Ge4HfTi4Zr3 (Amm2, no. 38)
functional: PBEsol
average volume per atom: 17.5 Å^3/atom

Ba2Ga4GeIn3 (P-4m2, no. 115)
functional: r2SCAN
density of states at the Fermi energy: 0.27 per eV per atom

Ru3Sc2Si3Ta (Amm2, no. 38)
functional: PET-MAD-S 1.6 (machine-learned potential)
minimum optical phonon frequency ω_min at the Γ point (imaginary modes negative): 99.93 1/cm

La2PdS5Zr (Cmc21, no. 36)
functional: r2SCAN
computed band gap: 0.00 eV

BaCdO2 (P4/mmm, no. 123)
functional: HSE06
formation energy from the elements: -1.59 eV/atom

F5LiSn2 (Cc, no. 9)
functional: r2SCAN
m*_DOS (electrons): 1.2 mₑ
conduction-band effective DOS at 300 K: 3.3e+19 per cm³
gap to the next-higher conduction band: 0.36 eV
hole effective mass: 2.0 mₑ
density of states effective mass of holes: 3.8 mₑ
effective DOS Nv (T = 300 K): 1.9e+20 per cm³

rock-salt CdS (Fm-3m)
functional: r2SCAN
remark: without LO-TO splitting
top zone-centre optical mode: 139 1/cm
lab value: CdS (F-43m): highest zone-centre phonon = 246 cm⁻¹ (film, 4.1 nm, 100 K, in situ resonant Raman)

S4Se2W3 (P3m1, no. 156)
functional: r2SCAN+SOC
remark: The undoped crystal's own electrons and holes change the coefficient by 10 μV/K or more up to 10¹⁹ per cm³ at 900 K, and the second set's often at heavier doping and lower temperature too. Those values hang on the gap, and on giving electrons and holes the same relaxation time. r2SCAN usually makes a gap too narrow. HSE06 gives these bands a gap of 1.06 eV
conductivity-to-relaxation-time ratio (undoped, a direction, 600 K): 0.0043 ×10¹⁸ per Ω m s
conductivity-to-relaxation-time ratio (undoped, a direction, 900 K): 0.092 ×10¹⁸ per Ω m s

CrO6Pt2Ti (P-1, no. 2)
functional: r2SCAN+U
D_calc: 8.98 g/cc
signed distance to the hull of all other phases (positive above): 61 meV/atom
density of states at the Fermi level: 0.09 per eV per atom

C19H14Au2Cl2NP (P-1)
functional: r2SCAN+rVV10
hull distance: 233 meV/atom
E_coh: 5.07 eV/atom
D_calc: 2.69 g/cc
energy of formation including the spin-orbit interaction: -0.002 eV/atom

monoclinic F6Li3Ti
functional: r2SCAN+U
separation of the two highest valence bands in the VBM spin channel: 0.00 eV

BaSn2Zn (Cmcm, no. 63)
functional: r2SCAN
real relative permittivity (n² − k²) at 633 nm: 3.2
imaginary part of the relative permittivity at 633 nm: 17